Calculated properties

r2SCAN run on ordered K₁.₅Na₀.₅PuO₃ (No. 12) finished: magnetisation = 0.47 T
r2SCAN run on La2YGa4 (Immm) finished: unscreened plasma energy of free electrons = 2.71 eV, least unscreened plasma energy over polarisations = 1.67 eV, lowest plasmon = 12.90 eV, sunlight absorbed by an opaque piece = 49 %, daylight through a 10 nm film = 25 %, width of hyperbolic range = 0.00 eV
PET-OMAD-S (machine-learned potential) run on SiO₂ (silica) (No. 141) (remark: without LO-TO splitting) finished: highest zone-center phonon = 911 cm-1 [measured: SiO2 (rutile (stishovite), P42/mnm): highest zone-centre phonon 967 cm⁻¹ (Raman scattering)]
N12 run on MgMn₃AuSn (No. 160) (remark: not the ground state; doubtful) finished: density of states within about 0.4 eV of the Fermi level = 1.212 states/eV per atom
r2SCAN run on Nb3GaSi5 (P3121) finished: shear modulus = 141 GPa, Young's modulus = 335 GPa
optB86b-vdW run on K₃GdF₆ (No. 14) finished: formation energy = -3.43 eV/atom
optB88-vdW run on Ti₂MoPd (No. 123) finished: bulk modulus = 168 GPa
r2SCAN+rVV10 run on CsTiSe₂S (No. 2) finished: electron density of states mass = 3.6 m_e, effective density of conduction states at 300 K = 1.7e+20 per cm³, distance to the next conduction band = 0.16 eV, hole mass = 1.5 m_e, hole density of states mass = 3.8 m_e, effective density of valence states at 300 K = 1.8e+20 per cm³
r2SCAN run on Mg₃Ag₆Al₂ (No. 2) finished: calculated band gap = 0.00 eV
r2SCAN shifted to the HSE06 gap+SOC run on AgInZrTe3 (P21/m) finished: refractive index at long wavelengths = 4.58, electronic permittivity = 21.0, refractive index at 589 nm = 3.85, birefringence at long wavelengths = 0.948, birefringence at 589 nm = 0.219, onset of direct absorption at 1 per μm = 0.32 eV
r2SCAN run on Sr(AsF₆)₂ (strontium hexafluoroarsenate) (No. 221) finished: volume = 15.9 Å³/atom
PBEsol run on Ni3Sb (Pm-3m) finished: density of states within about 0.2 eV of the Fermi level = 0.885 states/eV per atom, mean Fermi velocity = 2.762 10⁵ m/s
r2SCAN run on LaNiPdGa2 (P4/nmm) finished: states at the Fermi level per eV per atom of its element (La 5d) = 0.82, states at the Fermi level per eV per atom of its element (La 4f) = 0.088, states at the Fermi level per eV per atom of its element (Ni 3d) = 0.59, states at the Fermi level per eV per atom of its element (Pd 4d) = 0.19, states at the Fermi level per eV per atom of its element (Ga 4s) = 0.051, states at the Fermi level per eV per atom of its element (Ga 4p) = 0.58
r2SCAN+rVV10 with HSE06 band edges run on α-SnS (Pnma), N on S's site, in the growth that favours it most finished: formation energy with Fermi level in mid gap = 2.07 eV
HSE06 run on HgThV₂O₈ (No. 119) finished: calculated band gap = 4.12 eV
r2SCAN run on BaMgCoGa₂ (No. 123) finished: magnetisation = 0.098 T, spin polarisation at Fermi level = 18 %